Calculated properties

When monoclinic CrTa₂SeS₅ in #8 is calculated with HSE, the calculated spin-resolved band gap (one channel) is 1.82 eV. When hexagonal C₉H₁₅F₃O₃ in #173 is calculated with r2SCAN+rVV10, the hull distance is 264 meV/atom, the cohesive energy is 4.34 eV atom⁻¹ and the density ρ is 1.51 g/cm3. We ran r²SCAN on iron-57 Mössbauer spectra of rhombohedral Na₃LiFeH₆ in #166 and found that its Fe isomer shift δ (vs. α-Fe) is 0.18 mm/s, its iron quadrupole splitting Δ is 0.00 mm/s, its EFG tensor eigenvalue V_zz for Fe is -0.012 ×10²¹ V/m² and its EFG asymmetry parameter η at the Fe site is 0.00. We ran r²SCAN on hexagonal CaPt₄B in #191 and found that its electronic DOS at the Fermi energy is 0.44 per eV per atom. When monoclinic Fr₂SiTe₃ in #12 is calculated with r2SCAN+rVV10, the EFG tensor eigenvalue V_zz for Si is -2.63 ×10²¹ V/m² and the EFG asymmetry parameter η at the Si site is 0.78. We ran r²SCAN on tetragonal Zr₂Pd₉In in #107 and found that its volume-normalized absorption cross section of a small nanosphere in water (400–700 nm) is 9.8 μm²/μm³ and its volume-normalized absorption cross section of a small nanosphere in water (700–1350 nm) is 3.8 μm²/μm³. When orthorhombic AlB₃AsSb₃ in #25 is calculated with GGA-PBEsol, the lowest zone-center optical phonon frequency (negative if imaginary) is 88.75 cm^-1. When orthorhombic CaIrGa in #74 is calculated with r²SCAN, the ε_2 at 3 eV excluding the intraband (Drude) term is 8.3 and the ε_2 at 5 eV excluding the intraband (Drude) term is 5.9. When low-temperature orthorhombic La₂CuO₄ is calculated with GGA-PBEsol, the lowest zone-center optical phonon frequency (negative if imaginary) is 65.91 cm^-1. When monoclinic Ag₃Sn₂GeTe₆ in #12 is calculated with r2SCAN+rVV10, the elastic stiffness C46 is -3.1 GPa. Experiment gives CdIn2Te4 (I-4) a band gap of 1.27 eV (optical absorption). When defect chalcopyrite CdIn₂Te₄ is calculated with HSE, the calculated band gap is 1.67 eV. When TaSb₂ (001)/Fe₃Al₂Si₄ (010) is calculated with r2SCAN+rVV10, the work of separation (WoS) is 3.68 J m⁻², the shortest nearest-neighbour distance across the interface is 2.52 Å and the work function difference (TaSb₂ minus Fe₃Al₂Si₄) is -0.20 eV. We ran r2SCAN+U+rVV10 shifted to the HSE06 gap on monoclinic TlVBr₄ in #12 and found that its RI (long-wavelength limit) is 2.20, its optical permittivity ε_opt is 4.86, its RI at 589 nm is 2.44, its long-wavelength Δn is 0.271, its birefringence at 589 nm is 0.505 and its direct absorption edge (α = 1 μm⁻¹) is 2.00 eV. We ran GGA-PBEsol on orthorhombic BAl₂N₃ in #36 and found that its S-wave velocity of the polycrystalline material is 6.772 km/s and its Debye temperature from elastic wave velocities is 1086 K. When BaNbO₃ (100)/CuS₂ (100) is calculated with r2SCAN+rVV10, the work of separation (WoS) is 1.74 J m⁻², the shortest nearest-neighbour distance across the interface is 3.09 Å and the work function difference (BaNbO₃ minus CuS₂) is -3.00 eV. We ran HSE on monoclinic BaSrTiTe₂Se₂ in #4 and found that its ⟨d_NN⟩ for Se is 2.345 Å and its ⟨d_NN⟩ for Te is 2.609 Å.